Formula, Space group, Functional, Volume [Å³/atom], experimental value
Sc2Tc3Si, P63/mmc, r²SCAN, 16.3, -
Co2HfIn, Fm-3m, r²SCAN, 15.3, -
Mg2Ru2BeB, F222, r²SCAN, 13.8, -
Nb9Ca3Ba5O27, No. 146, r²SCAN, 13.6, -
IrAs, No. 216, r2SCAN+rVV10, 20.2, -
selenium dioxide (SeO2), No. 92, PET-OMat-S (machine-learned potential), 16.3, "SeO2 (P42/mbc): volume 14.75 Å³/atom (286 K, diffraction)"
Pd3BaAs2, No. 191, r²SCAN, 20.3, -
potassium iodate (KIO3), No. 148, r²SCAN, 19.1, KIO3 (P1): volume 17.76 Å³/atom (diffraction)